Calculated properties

Calculations on Ag2 Cu1 Pt5 (#139) with r²SCAN yield an energy above hull of 53 meV/atom, a cohesive energy of 4.81 eV/atom, a states at Fermi level of 0.79 per eV per atom, an unenhanced Sommerfeld coefficient of 14.88 mJ/(mol K²), a density of 17.02 g/cm³ and a formation energy with spin-orbit coupling of -0.042 eV/atom.
With r²SCAN, we obtain for Ge1 Mo1 V2 (#131) an energy above hull of 20 meV/atom, a cohesive energy of 5.06 eV/atom, a states at Fermi level of 0.39 per eV per atom, an unenhanced Sommerfeld coefficient of 3.64 mJ/(mol K²) and a density of 8.09 g/cm³.
Calculations on Rh4Pt3Sn (C2/m) with r²SCAN yield an energy above hull of 69 meV/atom, a cohesive energy of 5.39 eV/atom, a states at Fermi level of 1.44 per eV per atom, an unenhanced Sommerfeld coefficient of 27.20 mJ/(mol K²), a density of 15.44 g/cm³ and a formation energy with spin-orbit coupling of -0.142 eV/atom.
With r²SCAN, we obtain for Au6 Pd1 Zn2 (#12) an energy above hull of 88 meV/atom, a cohesive energy of 3.18 eV/atom, a states at Fermi level of 0.30 per eV per atom, an unenhanced Sommerfeld coefficient of 6.30 mJ/(mol K²), a density of 15.65 g/cm³ and a formation energy with spin-orbit coupling of -0.122 eV/atom.
Calculations on Ag1 Sr1 Zn1 (#187) with r²SCAN yield an energy above hull of 10 meV/atom, a cohesive energy of 2.31 eV/atom, a states at Fermi level of 0.57 per eV per atom, an unenhanced Sommerfeld coefficient of 4.05 mJ/(mol K²) and a density of 5.56 g/cm³.
Calculations on ordered Ba0.5Ca1.5Zn (#99) with r²SCAN yield an energy above hull of 22 meV/atom, a cohesive energy of 2.02 eV/atom, a states at Fermi level of 0.73 per eV per atom, an unenhanced Sommerfeld coefficient of 5.19 mJ/(mol K²) and a density of 3.25 g/cm³.
Calculations on Co1 Cr1 Ni14 (#38) with r²SCAN yield an energy above hull of 49 meV/atom, a cohesive energy of 4.54 eV/atom, a states at Fermi level of 1.13 per eV per atom, an unenhanced Sommerfeld coefficient of 42.7 mJ/(mol K²) and a density of 9.04 g/cm³.
Calculations on Cu3 Pd13 S7 (#160) with r²SCAN yield an energy above hull of 1 meV/atom, a cohesive energy of 4.05 eV/atom, a states at Fermi level of 0.21 per eV per atom, an unenhanced Sommerfeld coefficient of 11.5 mJ/(mol K²) and a density of 8.44 g/cm³.
Calculations on Ag5 Au3 (#119) with r²SCAN yield an energy above hull of 2 meV/atom, a cohesive energy of 3.14 eV/atom, a states at Fermi level of 0.25 per eV per atom, an unenhanced Sommerfeld coefficient of 4.72 mJ/(mol K²), a density of 13.51 g/cm³ and a formation energy with spin-orbit coupling of -0.065 eV/atom.
With r²SCAN, we obtain for Ca5 Ga2 Mg1 (#140) an energy above hull of 37 meV/atom, a cohesive energy of 2.53 eV/atom, a states at Fermi level of 0.97 per eV per atom, an unenhanced Sommerfeld coefficient of 18.24 mJ/(mol K²) and a density of 2.38 g/cm³.
With r2SCAN+rVV10, we obtain for Rb3Tl2S4 (C2/c) an energy above hull of 67 meV/atom, a cohesive energy of 3.03 eV/atom, a states at Fermi level of 0.38 per eV per atom, an unenhanced Sommerfeld coefficient of 8.01 mJ/(mol K²), a density of 4.43 g/cm³ and a formation energy with spin-orbit coupling of -0.850 eV/atom.
With r²SCAN, we obtain for Ca1 Se3 Y2 (#71) an energy above hull of 18 meV/atom, a cohesive energy of 5.08 eV/atom, a states at Fermi level of 0.38 per eV per atom, an unenhanced Sommerfeld coefficient of 5.40 mJ/(mol K²) and a density of 5.16 g/cm³.
Calculations on Cu1 Ga1 La1 Mg1 (#216) with r²SCAN yield an energy above hull of 106 meV/atom, a cohesive energy of 3.43 eV/atom, a states at Fermi level of 0.41 per eV per atom, an unenhanced Sommerfeld coefficient of 3.92 mJ/(mol K²) and a density of 5.76 g/cm³.
Calculations on Al4 Ni15 Pd1 (#123) with r²SCAN yield an energy above hull of 39 meV/atom, a cohesive energy of 4.73 eV/atom, a states at Fermi level of 0.63 per eV per atom, an unenhanced Sommerfeld coefficient of 29.4 mJ/(mol K²) and a density of 8.17 g/cm³.
Calculations on Nb5 Te4 (#87) with r²SCAN yield an energy above hull of 17 meV/atom, a cohesive energy of 5.03 eV/atom, a states at Fermi level of 0.57 per eV per atom, an unenhanced Sommerfeld coefficient of 12.06 mJ/(mol K²), a density of 8.11 g/cm³ and a formation energy with spin-orbit coupling of -0.437 eV/atom.
With r²SCAN, we obtain for V2Rh3 (Immm) an energy above hull of 52 meV/atom, a cohesive energy of 5.52 eV/atom, a states at Fermi level of 0.94 per eV per atom, an unenhanced Sommerfeld coefficient of 11.15 mJ/(mol K²) and a density of 10.07 g/cm³.
With r²SCAN, we obtain for cubic samarium dihydride (SmH2) an energy above hull of 0.0 meV/atom, a states at Fermi level of 0.23 per eV per atom, an unenhanced Sommerfeld coefficient of 1.65 mJ/(mol K²) and a density of 6.53 g/cm³. As measured, it has a density of 6.52 g/cm³.
Calculations on SrPt3In3 (Pmmn) with r²SCAN yield an energy above hull of 12 meV/atom, a cohesive energy of 4.47 eV/atom, a states at Fermi level of 0.46 per eV per atom, an unenhanced Sommerfeld coefficient of 7.56 mJ/(mol K²), a density of 11.12 g/cm³ and a formation energy with spin-orbit coupling of -0.717 eV/atom.
Calculations on PdInGa2 (Cmcm) with r²SCAN yield an energy above hull of 39 meV/atom, a cohesive energy of 3.37 eV/atom, a states at Fermi level of 0.25 per eV per atom, an unenhanced Sommerfeld coefficient of 2.40 mJ/(mol K²) and a density of 8.28 g/cm³.
With r2SCAN+U, we obtain for Cr4 La3 O12 Sr1 (#8) an energy above hull of 7 meV/atom, a states at Fermi level of 0.22 per eV per atom, an unenhanced Sommerfeld coefficient of 10.2 mJ/(mol K²) and a density of 6.48 g/cm³.
Calculations on Ga2 In1 Rh1 Sc4 (#166) with r²SCAN yield an energy above hull of 74 meV/atom, a cohesive energy of 4.38 eV/atom, a states at Fermi level of 0.45 per eV per atom, an unenhanced Sommerfeld coefficient of 8.40 mJ/(mol K²) and a density of 5.84 g/cm³.
Calculations on Au2 Ba1 Ga1 Sn1 (#129) with r²SCAN yield an energy above hull of 3 meV/atom, a cohesive energy of 3.63 eV/atom, a states at Fermi level of 0.46 per eV per atom, an unenhanced Sommerfeld coefficient of 5.35 mJ/(mol K²), a density of 9.73 g/cm³ and a formation energy with spin-orbit coupling of -0.642 eV/atom.
Calculations on Ca1 Ga2 La3 (#26) with r²SCAN yield an energy above hull of 27 meV/atom, a cohesive energy of 3.74 eV/atom, a states at Fermi level of 0.74 per eV per atom, an unenhanced Sommerfeld coefficient of 10.50 mJ/(mol K²) and a density of 5.61 g/cm³.
With r²SCAN, we obtain for B1 Er1 Fe4 (#191) an energy above hull of 19 meV/atom, a states at Fermi level of 0.37 per eV per atom, an unenhanced Sommerfeld coefficient of 5.28 mJ/(mol K²), a density of 8.62 g/cm³ and a net moment without 4f moments of 8.38 μB per formula unit.
Calculations on Ga1 Mg12 Pd6 (#148) with r²SCAN yield an energy above hull of 76 meV/atom, a cohesive energy of 2.98 eV/atom, a states at Fermi level of 0.38 per eV per atom, an unenhanced Sommerfeld coefficient of 16.9 mJ/(mol K²) and a density of 4.88 g/cm³.
Calculations on Co2 Sc2 Sn1 (#15) with r²SCAN yield an energy above hull of 94 meV/atom, a cohesive energy of 4.52 eV/atom, a states at Fermi level of 0.45 per eV per atom, an unenhanced Sommerfeld coefficient of 5.35 mJ/(mol K²), a density of 6.27 g/cm³ and a formation energy with spin-orbit coupling of -0.363 eV/atom.
Calculations on Ag3 Ga2 Zn3 (#12) with r²SCAN yield an energy above hull of 59 meV/atom, a cohesive energy of 2.32 eV/atom, a states at Fermi level of 0.26 per eV per atom, an unenhanced Sommerfeld coefficient of 4.88 mJ/(mol K²) and a density of 8.47 g/cm³.
With r²SCAN, we obtain for C3 Ga3 Mn4 Y2 (#5) an energy above hull of 15 meV/atom, a cohesive energy of 4.75 eV/atom, a states at Fermi level of 0.33 per eV per atom, an unenhanced Sommerfeld coefficient of 9.4 mJ/(mol K²) and a density of 6.53 g/cm³.
With r²SCAN, we obtain for Pd8 Sb2 Zn1 (#12) an energy above hull of 52 meV/atom, a cohesive energy of 3.97 eV/atom, a states at Fermi level of 0.41 per eV per atom, an unenhanced Sommerfeld coefficient of 10.7 mJ/(mol K²), a density of 10.76 g/cm³ and a formation energy with spin-orbit coupling of -0.382 eV/atom.
With r²SCAN, we obtain for Co3 Pt1 Sc4 (#47) an energy above hull of 9 meV/atom, a cohesive energy of 5.08 eV/atom, a states at Fermi level of 0.34 per eV per atom, an unenhanced Sommerfeld coefficient of 6.48 mJ/(mol K²), a density of 7.09 g/cm³ and a formation energy with spin-orbit coupling of -0.578 eV/atom.
Calculations on Ca2 Ge3 Pd4 Sn1 (#115) with r²SCAN yield an energy above hull of 30 meV/atom, a cohesive energy of 4.24 eV/atom, a states at Fermi level of 0.42 per eV per atom, an unenhanced Sommerfeld coefficient of 9.8 mJ/(mol K²), a density of 7.15 g/cm³ and a formation energy with spin-orbit coupling of -0.692 eV/atom.
With r²SCAN, we obtain for HfPd (Pm-3m) an energy above hull of 87 meV/atom, a cohesive energy of 5.83 eV/atom, a states at Fermi level of 0.83 per eV per atom, an unenhanced Sommerfeld coefficient of 3.90 mJ/(mol K²), a density of 13.06 g/cm³ and a formation energy with spin-orbit coupling of -0.600 eV/atom. When HfPd (Cmcm) is measured, the formation enthalpy is -134.8 kJ/mol (high-temperature mixing calorimetry at 1400 K).